VSiO(PO4)2 (space group P4/ncc, #130) | r2SCAN+U | ω_max: 1332 1/cm | maximum ωLO(Γ): 1332 1/cm | arithmetic mean of the phonon frequencies: 543 1/cm | ΘD from the first moment of the phonon DOS: 1042 K | largest phonon DOS gap: 138 1/cm | vibrational zero-point energy: 101.0 meV per atom
Co3(BO3)2 (space group P21212) | r2SCAN+U | ω_max: 1376 1/cm | maximum ωLO(Γ): 1369 1/cm | arithmetic mean of the phonon frequencies: 489 1/cm | ΘD from the first moment of the phonon DOS: 938 K | largest phonon DOS gap: 238 1/cm | vibrational zero-point energy: 91.0 meV per atom
PdSnSe3 (space group C2/m) | r2SCAN+rVV10 | ω_max: 264 1/cm | arithmetic mean of the phonon frequencies: 147 1/cm | ΘD from the first moment of the phonon DOS: 283 K | largest phonon DOS gap: 16 1/cm | vibrational zero-point energy: 27.4 meV per atom | specific isochoric heat capacity cv at T = 298 K: 0.256 J/g·K
La3ScO6 (space group R-3, #148) | DFT (r2SCAN) | ω_max: 591 1/cm | maximum ωLO(Γ): 582 1/cm | arithmetic mean of the phonon frequencies: 278 1/cm | ΘD from the first moment of the phonon DOS: 533 K | largest phonon DOS gap: 39 1/cm | vibrational zero-point energy: 51.7 meV per atom
Y2Cu2O2SeS (space group P4mm) | DFT (r2SCAN) | ω_max: 612 1/cm | maximum ωLO(Γ): 590 1/cm | arithmetic mean of the phonon frequencies: 224 1/cm | ΘD from the first moment of the phonon DOS: 429 K | largest phonon DOS gap: 60 1/cm | vibrational zero-point energy: 41.6 meV per atom
Ca2NiN2 (space group I4/mmm, #139) | DFT (r2SCAN) | ω_max: 835 1/cm | maximum ωLO(Γ): 835 1/cm | arithmetic mean of the phonon frequencies: 306 1/cm | ΘD from the first moment of the phonon DOS: 587 K | largest phonon DOS gap: 264 1/cm | vibrational zero-point energy: 56.9 meV per atom
Mn3TeO6 (space group R-3) | r2SCAN+U | ω_max: 714 1/cm | maximum ωLO(Γ): 711 1/cm | arithmetic mean of the phonon frequencies: 339 1/cm | ΘD from the first moment of the phonon DOS: 651 K | largest phonon DOS gap: 94 1/cm | vibrational zero-point energy: 63.1 meV per atom
paramontroseite VO2 (space group Pnma) | r2SCAN+U | ω_max: 824 1/cm | maximum ωLO(Γ): 824 1/cm | arithmetic mean of the phonon frequencies: 406 1/cm | ΘD from the first moment of the phonon DOS: 778 K | largest phonon DOS gap: 0 1/cm | vibrational zero-point energy: 75.5 meV per atom [observed: VO2 (phase not stated): Debye temperature 750 K (150 to 300 K, calorimetric, heat capacity)]
BiMnSbO6 (space group P-31c, #163) | r2SCAN+U | ω_max: 696 1/cm | arithmetic mean of the phonon frequencies: 371 1/cm | ΘD from the first moment of the phonon DOS: 711 K | largest phonon DOS gap: 59 1/cm | vibrational zero-point energy: 68.9 meV per atom | specific isochoric heat capacity cv at T = 298 K: 0.348 J/g·K
Hg3CdS4 (space group I-42m, #121) | r2SCAN+rVV10 (remark: may be too low, without LO-TO splitting) | ω_max: 297 1/cm
tetragonal Lu2Ge2O7 | DFT (r2SCAN) | ω_max: 912 1/cm | maximum ωLO(Γ): 912 1/cm | arithmetic mean of the phonon frequencies: 376 1/cm | ΘD from the first moment of the phonon DOS: 721 K | largest phonon DOS gap: 119 1/cm | vibrational zero-point energy: 69.8 meV per atom
eta-Nb3Fe3N (space group Fd-3m, #227) | DFT (r2SCAN) | ω_max: 568 1/cm | arithmetic mean of the phonon frequencies: 248 1/cm | ΘD from the first moment of the phonon DOS: 475 K | largest phonon DOS gap: 221 1/cm | vibrational zero-point energy: 46.1 meV per atom | specific isochoric heat capacity cv at T = 298 K: 0.331 J/g·K
Li3AlMo2O6(AsO4)2 (space group P-1) | DFT (r2SCAN) | ω_max: 1001 1/cm | maximum ωLO(Γ): 1000 1/cm | arithmetic mean of the phonon frequencies: 415 1/cm | ΘD from the first moment of the phonon DOS: 795 K | largest phonon DOS gap: 97 1/cm | vibrational zero-point energy: 77.1 meV per atom
Pb2Cu(BO3)2 (space group P21/c) | DFT (r2SCAN) | ω_max: 1336 1/cm | maximum ωLO(Γ): 1335 1/cm | arithmetic mean of the phonon frequencies: 444 1/cm | ΘD from the first moment of the phonon DOS: 852 K | largest phonon DOS gap: 249 1/cm | vibrational zero-point energy: 82.6 meV per atom
tetragonal MnCuAs (space group P4/nmm) | DFT (r2SCAN) | ω_max: 247 1/cm | arithmetic mean of the phonon frequencies: 141 1/cm | ΘD from the first moment of the phonon DOS: 271 K | largest phonon DOS gap: 12 1/cm | vibrational zero-point energy: 26.2 meV per atom | specific isochoric heat capacity cv at T = 298 K: 0.371 J/g·K [observed: MnCuAs (orthorhombic TiNiSi-type, Pnma): Debye temperature 274 K (single crystal, calorimetric, low-temperature heat capacity fit)]
K5AuAs2 (space group P6_3/mmc, #194) | r2SCAN+rVV10 (remark: has imaginary modes) | ω_max: 225 1/cm | maximum ωLO(Γ): 225 1/cm
Sr2LaNbN4 (space group Pmn21) | DFT (r2SCAN) | ω_max: 781 1/cm | maximum ωLO(Γ): 772 1/cm | arithmetic mean of the phonon frequencies: 300 1/cm | ΘD from the first moment of the phonon DOS: 576 K | largest phonon DOS gap: 57 1/cm | vibrational zero-point energy: 55.8 meV per atom
Sr4SnO6 (space group R-3c, #167) | DFT (r2SCAN) | ω_max: 572 1/cm | arithmetic mean of the phonon frequencies: 266 1/cm | ΘD from the first moment of the phonon DOS: 511 K | largest phonon DOS gap: 8 1/cm | vibrational zero-point energy: 49.6 meV per atom | specific isochoric heat capacity cv at T = 298 K: 0.413 J/g·K
AgHg2InTe4 (space group I-42m) | r2SCAN+rVV10 (remark: may be too low, without LO-TO splitting) | ω_max: 171 1/cm
InSbS (space group C2/m, #12) | r2SCAN+rVV10 | ω_max: 296 1/cm | maximum ωLO(Γ): 286 1/cm | arithmetic mean of the phonon frequencies: 151 1/cm | ΘD from the first moment of the phonon DOS: 291 K | largest phonon DOS gap: 41 1/cm | vibrational zero-point energy: 28.2 meV per atom
MnPt3Se8 (space group R-3m, #166) | r2SCAN+rVV10 (remark: may be too low, without LO-TO splitting) | ω_max: 275 1/cm
SrHg2F8 (space group I422) | DFT (r2SCAN) | ω_max: 509 1/cm | maximum ωLO(Γ): 508 1/cm | arithmetic mean of the phonon frequencies: 217 1/cm | ΘD from the first moment of the phonon DOS: 416 K | largest phonon DOS gap: 93 1/cm | vibrational zero-point energy: 40.3 meV per atom
Mg3ZnTe4 (space group P-43m, #215) | r2SCAN+rVV10 | ω_max: 296 1/cm | maximum ωLO(Γ): 296 1/cm | arithmetic mean of the phonon frequencies: 152 1/cm | ΘD from the first moment of the phonon DOS: 292 K | largest phonon DOS gap: 65 1/cm | vibrational zero-point energy: 28.3 meV per atom
NiNb2O6 (space group P321) | r2SCAN+U | ω_max: 867 1/cm | arithmetic mean of the phonon frequencies: 375 1/cm | ΘD from the first moment of the phonon DOS: 720 K | largest phonon DOS gap: 55 1/cm | vibrational zero-point energy: 69.8 meV per atom | specific isochoric heat capacity cv at T = 298 K: 0.496 J/g·K
Sr2CrMoO6 (space group C2/m, #12) | r2SCAN+U | ω_max: 825 1/cm | arithmetic mean of the phonon frequencies: 331 1/cm | ΘD from the first moment of the phonon DOS: 635 K | largest phonon DOS gap: 74 1/cm | vibrational zero-point energy: 61.6 meV per atom | specific isochoric heat capacity cv at T = 298 K: 0.470 J/g·K
distorted 1T-NbTe2 | r2SCAN+rVV10 | ω_max: 275 1/cm | arithmetic mean of the phonon frequencies: 137 1/cm | ΘD from the first moment of the phonon DOS: 263 K | largest phonon DOS gap: 23 1/cm | vibrational zero-point energy: 25.5 meV per atom | specific isochoric heat capacity cv at T = 298 K: 0.206 J/g·K
Mn3Co20B6 (space group Fm-3m) | DFT (r2SCAN) | ω_max: 575 1/cm | arithmetic mean of the phonon frequencies: 275 1/cm | ΘD from the first moment of the phonon DOS: 527 K | largest phonon DOS gap: 104 1/cm | vibrational zero-point energy: 51.1 meV per atom | specific isochoric heat capacity cv at T = 298 K: 0.436 J/g·K
Nb2Ir2InSb (space group I-42d, #122) | DFT (r2SCAN) | ω_max: 245 1/cm | maximum ωLO(Γ): 245 1/cm | arithmetic mean of the phonon frequencies: 164 1/cm | ΘD from the first moment of the phonon DOS: 315 K | largest phonon DOS gap: 0 1/cm | vibrational zero-point energy: 30.6 meV per atom
RbMg(CO3)F (space group P-62m) | DFT (r2SCAN) | ω_max: 1582 1/cm | maximum ωLO(Γ): 1582 1/cm | arithmetic mean of the phonon frequencies: 454 1/cm | ΘD from the first moment of the phonon DOS: 871 K | largest phonon DOS gap: 295 1/cm | vibrational zero-point energy: 84.4 meV per atom
NaPrTe2 (space group Fd-3m, #227) | r2SCAN+rVV10 | ω_max: 177 1/cm | maximum ωLO(Γ): 177 1/cm | arithmetic mean of the phonon frequencies: 103 1/cm | ΘD from the first moment of the phonon DOS: 197 K | largest phonon DOS gap: 0 1/cm | vibrational zero-point energy: 19.1 meV per atom
CaAl2Si2O8 (space group P-3c1) | DFT (r2SCAN) | ω_max: 1275 1/cm | arithmetic mean of the phonon frequencies: 501 1/cm | ΘD from the first moment of the phonon DOS: 961 K | largest phonon DOS gap: 107 1/cm | vibrational zero-point energy: 93.2 meV per atom | specific isochoric heat capacity cv at T = 298 K: 0.743 J/g·K [observed: CaAl2Si2O8 (P-1): Debye temperature 546 K (298 K, from elastic constants)]
BaSrAuP (space group F-43m) | r2SCAN+rVV10 | ω_max: 221 1/cm | maximum ωLO(Γ): 221 1/cm | arithmetic mean of the phonon frequencies: 100 1/cm | ΘD from the first moment of the phonon DOS: 193 K | largest phonon DOS gap: 10 1/cm | vibrational zero-point energy: 18.7 meV per atom